Calculated properties

CaPb2TeO6 (R-3, #148) | a hybrid's calculation of manganese's light (HSE06 ΔSCF on r2SCAN+U's structure, scaled to measurement) | luminescence energy of divalent manganese: 2.191 eV
brownmillerite Ca2Al2O5 | a hybrid's calculation of manganese's light (HSE06 ΔSCF on r2SCAN+U's structure, scaled to measurement) | luminescence energy of divalent manganese: 1.933 eV
Mg2GaPN4 (Pmn21, #31) | a hybrid's calculation of manganese's light (HSE06 ΔSCF on r2SCAN+U's structure, scaled to measurement) | luminescence energy of divalent manganese: 1.801 eV
NaMgF3 (Pnma) | a hybrid's calculation of manganese's light (HSE06 ΔSCF on r2SCAN+U's structure, scaled to measurement) | luminescence energy of divalent manganese: 2.078 eV
cubic KZnF3 | a hybrid's calculation of manganese's light (HSE06 ΔSCF on r2SCAN+U's structure, scaled to measurement) | luminescence energy of divalent manganese: 2.138 eV
Na2Zn2Si2O7 (Ama2, #40) | a hybrid's calculation of manganese's light (HSE06 ΔSCF on r2SCAN+U's structure, scaled to measurement) | luminescence energy of divalent manganese: 2.272 eV
CaAs2O6 (C2/c, #15) | a hybrid's calculation of manganese's light (HSE06 ΔSCF on r2SCAN+U's structure, scaled to measurement) | luminescence energy of divalent manganese: 2.26 eV